formula	symmetry	case	method	remark	θ_D from the mean sound velocity [K]	lab value
MgPb3Se4	Pm-3m	-	PBEsol	-	226.3	-
In3PSb2	Imm2	-	PBEsol	-	218.8	-
TiTaAl2	P4/mmm	-	PBEsol	-	416.7	-
fcc iridium	-	-	r2SCAN	-	448.2	Debye temperature = 420 K (calorimetric, fit of specific heat)
perovskite potassium metatantalate	-	-	PBEsol	-	606.8	Debye temperature = 594 K (cubic perovskite, from elastic constants, low-temperature limit)
titanium(II) hydride	I4/mmm	using the HfH2 cell parameters	LDA	-	561.9	-
IrCuAl	P3m1	-	PBEsol	-	374.4	-
rock-salt scandium monoantimonide	Fm-3m	-	PBE	-	289.4	-
BAl2As3	P3m1	-	PBEsol	-	416.5	-
hcp Sc	P63/mmc	-	PBEsol	-	380.4	Debye temperature = 345.3 K (α, hcp, at 0 K)
ε-zirconium(II) hydride	-	under 15 GPa pressure	PBEsol	doubtful	440.9	-
ZrTaSi2	P4/mmm	-	PBEsol	-	354.6	-